Formula; Space group; System; Method; Remark; Cell volume per atom [A^3/atom]; experiment
Cu6Pd; R-3m; -; r²SCAN; -; 12.0; -
Sn3NbSSe7; P3m1; -; r2SCAN+D3(BJ)-ATM; -; 25.0; -
Zn4IrMn; Immm; -; HSE; not the ground state; 14.2; -
Ti4GaSe4S4; F-43m; -; r²SCAN; -; 21.4; -
BSiPN4; R3; -; PET-OMat-S (machine-learned potential); -; 11.9; -
LuFe4Cm3O12; Pm; -; r2SCAN+U; -; 11.6; -
weberite-type calcium pyroantimonate; -; -; r2SCAN+rVV10; -; 12.6; Ca2Sb2O7 (Fd-3m): volume 12.27 Å³/atom (diffraction)
AgCu2; Cmcm; -; r²SCAN; -; 13.5; -
Mo2SnN; P63/mmc; -; HSE12s; -; 14.5; -
PdMnBi2O6; R3; -; r2SCAN+U; -; 12.9; -
NiCaSi2; P63/mmc; -; AM05; -; 16.8; -
Au2Ge2BiSb; Pm; uniaxially strained by +1% along [001]; GGA-PBEsol; -; 22.3; -
CuPN2; I-42d; -; r2SCANh; -; 9.5; -
PtLaSb; P3m1; -; r2SCAN+rVV10; -; 25.3; -
Sc3CeRb3Se8; R-3m; -; r2SCAN+rVV10; -; 29.4; -
VFe2Al5; I4/mmm; -; r²SCAN; -; 13.6; -